Simulation summary

Formula & Space group & Case & Theory & Remark & Theoretical VBM–CBM gap [eV] & experiment \\
\hline
Al$_{2}$Se$_{3}$ & Cc & - & HSE06 hybrid DFT & - & 3.05 & band gap = 3.1 eV \\
Tl$_{4}$PaU$_{3}$O$_{12}$ & Im$\bar{3}$m & - & HSE06 hybrid DFT & - & 3.67 & - \\
Ba6AuIn2 & P21/c & - & r2SCAN meta-GGA & - & 0.00 & - \\
Na$_{2}$PbNiO$_{4}$ & P2/m & - & HSE06 hybrid DFT & - & 2.22 & - \\
Ag3Sn4 & R-3m & on the lattice of Ag3Al4 & DFT (PBEsol) & - & 0.00 & - \\
BaSr$_{3}$Np$_{2}$N$_{6}$ & C2/m & - & HSE06 hybrid DFT & - & 1.59 & - \\
Ni$_{2}$Ta$_{11}$Se$_{8}$ & Pnnm & - & r2SCAN meta-GGA & - & 0.00 & - \\
SrO2 & C2/c & - & HSE06 hybrid DFT & - & 5.01 & - \\
LaY$_{3}$O$_{6}$ & R3 & - & DFT (PBEsol) & - & 4.16 & - \\
Cd$_{5}$SSe$_{2}$Te$_{2}$ & R3m & with the lattice vectors of Hg$_{5}$SSe$_{2}$Te$_{2}$ & HSE06 hybrid DFT & - & 0.97 & - \\
VPt & P4/mmm & +3% biaxial strain in the (100) plane & SCAN & - & 0.00 & - \\
CmPd$_{2}$ & Fd$\bar{3}$m & - & HSE06 hybrid DFT & not the ground state & 0.00 & - \\
NbVO$_{5}$ & Cc & - & r²SCANh & - & 3.11 & - \\
CsB$_{3}$O$_{5}$ & P2$_{1}$2$_{1}$2$_{1}$ & - & PBE0 & - & 7.79 & optical gap = 7.42 eV (absorption edge) \\
ScNb$_{3}$O$_{6}$ & P6$_{3}$22 & start: r²SCAN & GW (G0W0@r²SCAN) & - & 2.04 & - \\
RbCrGeSe$_{3}$ & P2$_{1}$/m & - & HSE06 hybrid DFT & - & 1.12 & - \\
Nb$_{5}$W$_{4}$Mo & P4/mmm & - & HSE06 hybrid DFT & - & 0.00 & - \\
Na$_{3}$AsS$_{4}$ & Pmn2$_{1}$ & - & TASK & - & 3.30 & - \\
Cu$_{3}$Ir$_{4}$O$_{12}$ & Im$\bar{3}$ & - & HSE06 hybrid DFT & - & 0.00 & - \\
GeSiO4 & P-421m & +1.6% biaxial strain in the (100) plane, other dimensions held & PBEsol+D3(BJ) & - & 2.50 & - \\
C$_{15}$H$_{16}$ClNO$_{2}$S & P$\bar{1}$ & - & r²SCAN+rVV10 & - & 3.66 & - \\
ScAlO$_{3}$ & R3c & - & HSE06 hybrid DFT & - & 6.70 & - \\
ZnCdSe4 & P21/c & +4.5% shear strain between [001] and [010] & CAM-B3LYP & - & 4.32 & - \\
La$_{2}$PdRhO$_{6}$ & C2/m & - & HSE06 hybrid DFT & - & 1.73 & - \\